Compound, Symmetry, System, Method, Result, lab value
Hf3Se3S2Te, "P1, no. 1", -, r2SCAN, computed smallest direct gap 1.378 eV, -
HgBe3S3Se, R3m, -, DD-r2SCANH, computed smallest direct gap 2.631 eV, -
ordered Pb2CdS1.5Se1.5, "C2/m, no. 12", "+2.25% uniaxial strain along [010], other dimensions held", M06-HF, computed smallest direct gap 5.873 eV, -
Sc3SbIn2F14, "Imm2, no. 44", at 20 GPa, GLLB-SC, computed smallest direct gap 5.522 eV, -
Mg5OTe4, I-4m2, -, HSE06, computed smallest direct gap 3.112 eV, -
wurtzite CdSe, "P6_3mc, no. 186", -, WC, computed smallest direct gap 0.450 eV, band gap 1.7 eV (hexagonal)
chalcopyrite AgGaS2, -, +3% uniaxial strain along [100], HSE06, "computed smallest direct gap 2.269 eV; energy relative to the unstrained cell 2.615 meV/atom; uniaxial stress, positive in tension 1.354 GPa", unstrained AgGaS2 (I-42d): band gap 2.67 eV
C18H12ClN3O3, "P-1, no. 2", at 2 GPa, DSH, computed smallest direct gap 3.864 eV, -
ordered Cd0.4Zn0.6Te, "I-4m2, no. 119", -, PBEsol, computed smallest direct gap 0.896 eV, "Cd0.4Zn0.6Te (alloy, zinc blende, F-43m): optical gap 1.7 eV (film, direct; thermally evaporated, annealed at 400 C in Ar, UV-VIS-NIR spectroscopy)"
HfTi2SiO8, "Cmm2, no. 35", -, HLE17, computed smallest direct gap 1.962 eV, -
LiO, "C2/m, no. 12", -3.6% uniaxial strain along [010], GAM, computed smallest direct gap 2.862 eV, "unstrained LiO (P63/mmc): optical gap 3.0 eV (powder, 295 K, UV/Vis diffuse reflectance)"
SbNi2GaO6, R3, -, GW (G₀W₀@r2SCAN), computed smallest direct gap 2.659 eV, -
Ga2AlP2As, I-4m2, at 1 GPa, HSE06, computed smallest direct gap 2.300 eV, -
NaCaInF6, "P3, no. 143", -, HSE06, computed smallest direct gap 6.940 eV, -
ordered Mg0.75Hg0.25S, "P-43m, no. 215", at 2 GPa, evGW@r2SCAN, computed smallest direct gap 3.966 eV, -
CoAsO4, C2/m, at 6 GPa, LDA, computed smallest direct gap 1.071 eV, -
Zn3S2Se, "P6_3mc, no. 186", at 2 GPa, GW (G₀W₀@r2SCAN), computed smallest direct gap 3.118 eV; median energy of the optical transitions 7.538 eV, -
InGa3Al2N6, P-4m2, -, B3LYP, computed smallest direct gap 3.124 eV, -
SrTa2S5O, "Cm, no. 8", +2% uniaxial strain along [001], HSE06, computed smallest direct gap 2.098 eV, -
WSSe, "P-6m2, no. 187", +3.6% shear strain between [1-100] and [0001], HSE06+D3, computed smallest direct gap 1.343 eV; energy relative to the unstrained cell 1.043 meV/atom; shear stress 0.453 GPa, "WSSe (alloy, P63/mmc): optical gap 1.77 eV (1 layer, micro-photoluminescence peak)"
MgBeHg4S6, "Cm, no. 8", -, r2SCANh, computed smallest direct gap 1.633 eV, -
BeO, F-43m, +3% biaxial strain in the (001) plane, DD-r2SCANH, computed smallest direct gap 10.89 eV, "unstrained BeO (wurtzite, P63mc): band gap 10.6 eV"
BePb4SSe4, R3m, -, PBEsol, computed smallest direct gap 1.168 eV, -
PtS6F2, "C2/m, no. 12", on the lattice of NiS6F2, DD-r2SCANH+SOC, computed smallest direct gap 3.095 eV, -
NaCaAs, "F-43m, no. 216", on the lattice of NaCaP, HSE06, computed smallest direct gap 2.687 eV, -
InB2N3, P63/m, at 3 GPa, HSE06, computed smallest direct gap 2.818 eV; hole mass (harmonic mean over directions) 1.472 m_e, -
MgCdZn4S2Se4, "P1, no. 1", -, PBEsol, computed smallest direct gap 1.363 eV, -
C14H12N2Se4, P-1, at 2 GPa, r2SCAN+D3(BJ), computed smallest direct gap 0.606 eV, -
C7H9N, "C2/c, no. 15", at 6 GPa, r2SCAN+rVV10, computed smallest direct gap 3.787 eV, -
K5AgO2Po, P4/mmm, -, r2SCAN, computed smallest direct gap 1.771 eV, -
InPS, C2/m, -, HSEsol, computed smallest direct gap 1.706 eV, -
rock salt BaO, "Fm-3m, no. 225", "+1% biaxial strain in the (001) plane, other dimensions held", DD-r2SCANH, computed smallest direct gap 4.184 eV, "unstrained BaO (NaCl type, Fm-3m): smallest direct gap 3.98 eV (single crystal, 2 K, direct gap at X point)"